Q: What does r2SCAN give for Au₅Ta (C2/m)?
A: The ρλ figure of merit along the worst transport axis is 25.9 ×10⁻¹⁶ Ω m².

Task: estimate the HSE06 result for BaSiOSe2 (P212121).
Answer: calculated minimum direct band gap 4.158 eV, VRH shear modulus G 15.67 GPa, polycrystalline Young's modulus (Hill) 37.22 GPa, Poisson's ratio (Voigt–Reuss–Hill average) 0.188, isotropic aggregate VP 3.054 km s⁻¹ and polycrystalline transverse sound velocity 1.894 km s⁻¹

Task: estimate the r2SCAN result for HfPd₆Ti₅ (Cmmm).
Answer: net magnetic moment μ 0.03 μB per atom

Q: What does HSE06 give for CGa₂Mn₂Y (P4/mmm) (remark: without LO-TO splitting)?
A: The highest-frequency Γ mode without LO–TO splitting is 521 1/cm.

Task: estimate the r2SCAN shifted to the HSE06 gap result for O₁₂P₄Pu (P-1).
Answer: refractive index extrapolated to infinite wavelength 1.68, high-frequency dielectric constant ε∞ 2.83, refractive index at a wavelength of 589 nm 1.71, Δn (long-wavelength limit) 0.062, birefringence value (Δn) at λ = 589 nm 0.077 and Abbe's number 28

Q: What does r2SCAN give for CaIn₅Mg₂ (I4/mmm)?
A: The R at λ = 450 nm is 81 %, the R at λ = 550 nm is 81 %, the R at λ = 633 nm is 82 % and the R at λ = 650 nm is 81 %.

When U2Pd2Sn (P4/mbm) is measured, the ordered moment is 2 μB (for U, give or take 0.1, at 10 K, by neutron diffraction).
Task: estimate the r2SCAN result for U2Pd2Sn (P4/mbm).
Answer: largest on-site spin moment (sphere-integrated) 2.35 μB and E(best non-AM order) − E(best AM order) -37 meV per magnetic atom

Task: estimate the r2SCAN result for Ga₃MgZn₂ (R-3m).
Answer: interband ε2 at 0.5 eV 174, interband ε2 at 0.75 eV 103, interband ε2 at 1 eV 78, interband ε2 at 1.25 eV 56, interband ε2 at 1.5 eV 43 and interband ε2 at 2 eV 23

Task: estimate the r2SCAN result for BaHgO₂ (R-3m) (at a temperature of 600 K).
Answer: frequency below which phonons contribute 50% of κL 32 1/cm and frequency below which phonons contribute 90% of κL 94 1/cm

Task: estimate the MACE-MPA-0 (machine-learned potential) result for Al₅Ni₂Sc (Immm).
Answer: formation energy from the elements -0.48 eV atom⁻¹

Task: estimate the r2SCAN result for N₄Sc₅(3 1 0) surface (I4/m).
Answer: E_surf 1.38 J m⁻²

Q: What does r2SCAN give for rutile magnesium fluoride?
A: The F rms displacement ⟨u²⟩^(1/2) per Cartesian component at 0 K is 5.9 pm, the F rms displacement ⟨u²⟩^(1/2) per Cartesian component at 300 K is 9.0 pm, the Mg rms displacement ⟨u²⟩^(1/2) per Cartesian component at 0 K is 4.9 pm and the Mg rms displacement ⟨u²⟩^(1/2) per Cartesian component at 300 K is 7.5 pm.